Computed values

| Compound | Space group | System | Method | Remark | Result | experiment |
|---|---|---|---|---|---|---|
| CuMnTeO6 | P42nm, no. 102 | - | HSE | - | max abs(m) in Mn atomic spheres 2.81 Bohr magnetons; max abs(m) in Cu atomic spheres 0.84 Bohr magnetons | - |
| Cd4HgTe5 | R3m, no. 160 | at 8 GPa | AM05 | - | theoretical minimum vertical band gap 0.830 eV | Cd4HgTe5 (alloy, F-43m) at ambient pressure: band gap = 1.05 eV (300 K, optical transmission) |
| NiCu3Au4 | Pmmm | - | r²SCAN | - | density of states at the Fermi energy 0.39 per eV per atom | - |
| WO2I2 (tungsten dioxydiiodide) | P4/mmm, no. 123 | - | r2SCAN+rVV10 | - | CIE L* 75; a* (CIELAB colour) -3; b* (CIELAB color) 16; C*ab 16 | - |
| B1 yttrium phosphide (111) | - | top layer a half-occupied layer of Y, then P | r²SCAN | - | WF 1.78 eV | - |
| RuSi (ruthenium monosilicide) | P63/mmc, no. 194 | - | PET-OMat-S (machine-learned potential) | - | volume per atom 14.3 Å³ per atom | - |
| amorphous As32Ge32Se36 | - | - | r2SCAN+rVV10 | a learned potential made the glass | cv (harmonic, 100 K) 0.221 J/g·K; cv (harmonic, 150 K) 0.269 J/g·K; cv (harmonic, 200 K) 0.292 J/g·K; cv (harmonic, 250 K) 0.305 J/g·K; cv (harmonic, 300 K) 0.312 J/g·K; cv (harmonic, 400 K) 0.319 J/g·K | - |
| Tl2Mn(SO4)2·6H2O | P21/c, no. 14 | - | r2SCAN+U+rVV10 | - | Mn magnetic moment 4.27 Bohr magnetons | - |
| Rb4Tl2PbHg8CdS16 | F222, no. 22 | - | r2SCAN+rVV10 | - | energy relative to the most stable decomposition products 42 meV atom⁻¹ | - |
| LaCu3Al5 | Cmcm, no. 63 | - | r²SCAN | - | dNN(Cu–Al) 2.39 angstrom; dNN(La–Cu) 3.32 angstrom | - |
| β-YF3-type samarium fluoride | - | - | r²SCAN | - | average Sm Bader charge 2.42 e; average F Bader charge -0.81 e | - |
| CaGaO(BO3) | Ccc2, no. 37 | Si_Ga defect | r2SCAN with HSE06 band edges | - | no. of unpaired e⁻ (charge +1) 0.00; no. of unpaired e⁻ (charge 0) 1; no. of unpaired e⁻ (charge -1) 0.00 | - |